CuNi₃La₂Si₄ (space group No. 115) | r2SCAN meta-GGA | energy above hull: 7 meV/atom | cohesive energy: 5.17 eV/atom | states at Fermi level: 0.45 per eV per atom | unenhanced Sommerfeld coefficient: 10.6 mJ/(mol K²) | density: 6.42 g/cm³
Ru₂Gd₂O₇ (space group No. 227) | r2SCAN meta-GGA | isochoric heat capacity (50 K): 34 J/(mol K) | isochoric heat capacity (100 K): 87 J/(mol K) | isochoric heat capacity (200 K): 170 J/(mol K) | isochoric heat capacity (298 K): 214 J/(mol K) | isochoric heat capacity (600 K): 256 J/(mol K) | isochoric heat capacity (1000 K): 267 J/(mol K)
MoNb₆ (space group No. 12) | r2SCAN meta-GGA | energy above hull: 5 meV/atom | cohesive energy: 6.36 eV/atom | states at Fermi level: 1.18 per eV per atom | unenhanced Sommerfeld coefficient: 19.53 mJ/(mol K²) | density: 8.79 g/cm³
Pd4Au2Al (space group P1) | r2SCAN meta-GGA | energy above hull: 37 meV/atom | cohesive energy: 4.22 eV/atom | states at Fermi level: 0.34 per eV per atom | unenhanced Sommerfeld coefficient: 5.53 mJ/(mol K²) | density: 12.96 g/cm³ | formation energy with spin-orbit coupling: -0.387 eV/atom
Ir₇Sc₄P₆ (space group No. 229) | r2SCAN meta-GGA | energy above hull: 56 meV/atom | cohesive energy: 6.13 eV/atom | states at Fermi level: 0.37 per eV per atom | unenhanced Sommerfeld coefficient: 14.8 mJ/(mol K²) | density: 11.26 g/cm³ | formation energy with spin-orbit coupling: -1.028 eV/atom
Ca3Pd4Ge4 (space group Immm) | r2SCAN meta-GGA | energy above hull: 27 meV/atom | cohesive energy: 4.25 eV/atom | states at Fermi level: 0.41 per eV per atom | unenhanced Sommerfeld coefficient: 10.6 mJ/(mol K²) | density: 6.20 g/cm³
Sc₅CS₅ (space group No. 12) | r2SCAN meta-GGA | energy above hull: 27 meV/atom | cohesive energy: 5.83 eV/atom | states at Fermi level: 0.21 per eV per atom | unenhanced Sommerfeld coefficient: 5.5 mJ/(mol K²) | density: 3.31 g/cm³
Ga₂Ca₃N₄ (space group No. 142) | r2SCAN, harmonic, at constant volume | harmonic heat capacity at 298 K by r2SCAN: 179.1 J/(mol K)
CoPtAl2 (space group P21), +0.75% uniaxial strain along [100] | PBEsol+DMFT | electronic heat capacity coefficient γ: 12.096 mJ/(mol K²)
Sb₂Se (space group No. 164) | r2SCAN+rVV10 | energy above hull: 20 meV/atom | cohesive energy: 2.90 eV/atom | states at Fermi level: 0.04 per eV per atom | unenhanced Sommerfeld coefficient: 0.30 mJ/(mol K²) | density: 6.15 g/cm³ | formation energy with spin-orbit coupling: -0.136 eV/atom
In₅CaO₈ (space group No. 216) | r2SCAN meta-GGA | energy above hull: 56 meV/atom | cohesive energy: 4.59 eV/atom | states at Fermi level: 0.09 per eV per atom | unenhanced Sommerfeld coefficient: 3.1 mJ/(mol K²) | density: 6.18 g/cm³
Ta8Nb3W2 (space group P-1) | r2SCAN meta-GGA | energy above hull: 5 meV/atom | cohesive energy: 7.64 eV/atom | states at Fermi level: 1.04 per eV per atom | unenhanced Sommerfeld coefficient: 31.9 mJ/(mol K²) | density: 15.15 g/cm³ | formation energy with spin-orbit coupling: -0.036 eV/atom
SnHf₄C₂Sb (space group No. 187) | r2SCAN meta-GGA | energy above hull: 41 meV/atom | cohesive energy: 6.64 eV/atom | states at Fermi level: 0.45 per eV per atom | unenhanced Sommerfeld coefficient: 8.40 mJ/(mol K²) | density: 11.72 g/cm³ | formation energy with spin-orbit coupling: -0.826 eV/atom
YZn3Ru2 (space group Cmmm), on the lattice of YZn3Co2 | PBEsol+DMFT | electronic heat capacity coefficient γ: 7.524 mJ/(mol K²)
cristobalite-type BAsO₄ | r2SCAN meta-GGA | volume at 300 K: 11.57 Å³/atom | density at 300 K: 3.58 g/cm³ | static bulk modulus: 56 GPa | bulk modulus at 0 K: 54 GPa | bulk modulus at 300 K: 54 GPa | heat capacity at constant pressure at 300 K: 87.6 J/(mol K); vs expt.: volume = 11.26 Å³/atom (diffraction), density = 3.64 g/cm³, bulk modulus = 49 GPa (powder, high-pressure X-ray diffraction)
orthorhombic perovskite ScNdO₃ | r2SCAN meta-GGA | vibrational entropy (50 K): 6.5 J/(mol K) | vibrational entropy (100 K): 24.5 J/(mol K) | vibrational entropy (200 K): 66.0 J/(mol K) | vibrational entropy (298 K): 102.5 J/(mol K) | vibrational entropy (600 K): 179.5 J/(mol K) | vibrational entropy (1000 K): 240.5 J/(mol K)
Ga₂AgLa (space group No. 62) | r2SCAN meta-GGA | energy above hull: 38 meV/atom | cohesive energy: 3.70 eV/atom | states at Fermi level: 0.10 per eV per atom | unenhanced Sommerfeld coefficient: 0.92 mJ/(mol K²) | density: 7.58 g/cm³
CaYRh2Zn (space group Imm2) | r2SCAN meta-GGA | energy above hull: 0.0 meV/atom | cohesive energy: 4.37 eV/atom | states at Fermi level: 0.44 per eV per atom | unenhanced Sommerfeld coefficient: 5.15 mJ/(mol K²) | density: 6.71 g/cm³
Sn₃Ti₅Sc (space group No. 193) | r2SCAN meta-GGA | energy above hull: 71 meV/atom | cohesive energy: 4.52 eV/atom | states at Fermi level: 0.52 per eV per atom | unenhanced Sommerfeld coefficient: 11.07 mJ/(mol K²) | density: 6.23 g/cm³ | formation energy with spin-orbit coupling: -0.383 eV/atom
Fe₂YSiB (space group No. 107) | r2SCAN meta-GGA | energy above hull: 98 meV/atom | cohesive energy: 5.27 eV/atom | states at Fermi level: 0.19 per eV per atom | unenhanced Sommerfeld coefficient: 2.25 mJ/(mol K²) | density: 5.98 g/cm³
CoLaBN (space group No. 129) | r2SCAN meta-GGA | energy above hull: 21 meV/atom | cohesive energy: 5.88 eV/atom | states at Fermi level: 0.19 per eV per atom | unenhanced Sommerfeld coefficient: 1.80 mJ/(mol K²) | density: 7.24 g/cm³
AlZnPd₂La (space group No. 119) | r2SCAN meta-GGA | energy above hull: 48 meV/atom | cohesive energy: 4.20 eV/atom | states at Fermi level: 0.51 per eV per atom | unenhanced Sommerfeld coefficient: 6.00 mJ/(mol K²) | density: 7.51 g/cm³
Ni₂HfMg (space group No. 71) | PBEsol+DMFT | electronic heat capacity coefficient γ: 7.080 mJ/(mol K²)
Au₃CuSc₂ (space group No. 99) | r2SCAN meta-GGA | energy above hull: 2 meV/atom | cohesive energy: 4.44 eV/atom | states at Fermi level: 0.32 per eV per atom | unenhanced Sommerfeld coefficient: 4.50 mJ/(mol K²) | density: 11.76 g/cm³ | formation energy with spin-orbit coupling: -0.753 eV/atom
Pd12Cu6Ge (space group R-3) | r2SCAN meta-GGA | energy above hull: 44 meV/atom | cohesive energy: 4.16 eV/atom | states at Fermi level: 0.62 per eV per atom | unenhanced Sommerfeld coefficient: 27.9 mJ/(mol K²) | density: 10.89 g/cm³
Pd₂Nb₅ (space group No. 139) | r2SCAN meta-GGA | energy above hull: 20 meV/atom | cohesive energy: 5.96 eV/atom | states at Fermi level: 0.88 per eV per atom | unenhanced Sommerfeld coefficient: 14.49 mJ/(mol K²) | density: 9.37 g/cm³
Y₄PSeS₂ (space group No. 10) | r2SCAN meta-GGA | energy above hull: 11 meV/atom | cohesive energy: 5.69 eV/atom | states at Fermi level: 0.36 per eV per atom | unenhanced Sommerfeld coefficient: 6.88 mJ/(mol K²) | density: 4.93 g/cm³
Pd₂Ba₃P₂ (space group No. 71) | r2SCAN+rVV10 | energy above hull: 52 meV/atom | cohesive energy: 4.25 eV/atom | states at Fermi level: 0.31 per eV per atom | unenhanced Sommerfeld coefficient: 5.11 mJ/(mol K²) | density: 5.95 g/cm³
CaC₂-III (space group No. 12) | r2SCAN meta-GGA | vibrational entropy (50 K): 3.6 J/(mol K) | vibrational entropy (100 K): 16.5 J/(mol K) | vibrational entropy (200 K): 45.6 J/(mol K) | vibrational entropy (298 K): 68.1 J/(mol K) | vibrational entropy (600 K): 112.2 J/(mol K) | vibrational entropy (1000 K): 147.3 J/(mol K); vs expt.: CaC2 (I4/mmm): standard entropy = 69.96 J/(mol K) (298 K)
AlCo₅ (10-10) (space group No. 189), 3.7 Å thick | PBEsol+DMFT | electronic heat capacity coefficient γ: 177.18 mJ/(mol K²)
TiSe2 (space group R-3m) | r2SCAN+rVV10 | energy above hull: 30 meV/atom | cohesive energy: 4.71 eV/atom | states at Fermi level: 0.18 per eV per atom | unenhanced Sommerfeld coefficient: 1.32 mJ/(mol K²) | density: 4.70 g/cm³; vs expt.: TiSe2 (P-3m1): cohesive energy = 4.49 eV per atom (heats of formation); TiSe2 (hexagonal, P-3m1): density = 5.26 g/cm³
Al₃CuCo₂ (space group No. 156) | PBEsol+DMFT | electronic heat capacity coefficient γ: 55.134 mJ/(mol K²)